Simulation summary

Ca2MgBr6 (P-31m)
functional: r²SCAN+rVV10
volume: 30 Å³/atom

Cs2 Pd1 Se2 (No. 72)
functional: r²SCAN+rVV10
volume: 35 Å³/atom

Fe1 Nb2 Tc3 (No. 123)
functional: r2SCAN
volume: 15 Å³/atom

YMnPt (Pnma), no spin
functional: r2SCAN
volume: 19 Å³/atom

zircon-type yttrium arsenate (No. 141)
functional: PBEsol
volume: 13 Å³/atom
observed: volume 12.40 Å³/atom (diffraction)

Co1 Cs1 Fe1 O4 (No. 82)
functional: r²SCAN+U
volume: 20 Å³/atom

half-Heusler lithium zinc phosphide
functional: LDA
volume: 15 Å³/atom
observed: volume 16.08 Å³/atom (diffraction)

Al2 Ca1 Ge2 (No. 164)
functional: revPBE+D3(BJ)
volume: 21 Å³/atom
observed: volume 21.68 Å³/atom (293 K, diffraction)

Na2ZrF6 (sodium hexafluorozirconate) (No. 162)
functional: r2SCAN
volume: 14 Å³/atom
observed: Na2ZrF6 (P21/c): volume 13.34 Å³/atom (diffraction)

D019 trititanium aluminide
functional: PBEsol
volume: 16 Å³/atom
observed: volume 16.72 Å³/atom (300 K, diffraction)

Ag1 Al1 Cu1 (No. 156)
functional: r2SCAN
volume: 15 Å³/atom

As1 Ge1 La1 (No. 11), without spin polarization
functional: r2SCAN
volume: 26 Å³/atom

As1 Br2 Cl5 (No. 4)
functional: r²SCAN+D4
volume: 33 Å³/atom

C2 Hf1 Si1 (No. 156), +1.6% equibiaxial strain in (0001)
functional: PBEsol
volume: 13 Å³/atom

CrB-type HfAl
functional: r2SCAN
volume: 19 Å³/atom

Fe1 Mo1 Nb1 O7 (No. 146)
functional: r2SCAN
volume: 20 Å³/atom

C2 Nb1 Ta1 (No. 187)
functional: LDA
volume: 13 Å³/atom

C2H6O4N2S (No. 5), without spin polarization
functional: r²SCAN+D4
volume: 10 Å³/atom

Hf1 Pt1 Si1 (No. 62)
functional: PET-OMAD-S (machine-learned potential)
volume: 16 Å³/atom
observed: volume 15.91 Å³/atom (diffraction)

rock-salt calcium telluride (No. 225), at p = 1 GPa
functional: r2SCAN
volume: 32 Å³/atom
observed: CaTe (Fm-3m) at ambient pressure: volume 31.93 Å³/atom (diffraction)

CrSeBr (chromium selenide bromide) (No. 38)
functional: r²SCAN+rVV10
volume: 23 Å³/atom

Li2BaGeS4 (I-42m)
functional: r²SCAN+rVV10
volume: 22 Å³/atom

Lu3 Pt4 Sb4 Y1 (No. 215)
functional: PBEsol
volume: 23 Å³/atom

Co1 Li1 Na1 S2 (No. 156)
functional: r²SCAN+rVV10
volume: 17 Å³/atom